Simulation summary

We ran r2SCAN meta-GGA on hexagonal Ta₅Al₃C [P6₃/mcm] and found that its ρ (I ∥ a) at 300 K is 68 uOhm cm and its ρc(300 K) is 28 uOhm cm.
When BaRh2Sn2 [I4/mmm] is calculated with PBEsol+SOC, the ρ (I ∥ a) at 300 K is 39 uOhm cm and the ρc(300 K) is 17 uOhm cm.
We ran r2SCAN meta-GGA on Mo2Ga2C [P63/mmc] and found that its ρ (I ∥ a) at 300 K is 19 uOhm cm and its ρc(300 K) is 180 uOhm cm. As measured, it has a resistivity of 52.5 μΩ cm (polycrystal, 295 K).
When BaPtIn2 [Cmcm] is calculated with r2SCAN meta-GGA, the ρ (I ∥ a) at 300 K is 30 uOhm cm, the ρ (I ∥ b) at 300 K is 37 uOhm cm and the ρc(300 K) is 24 uOhm cm.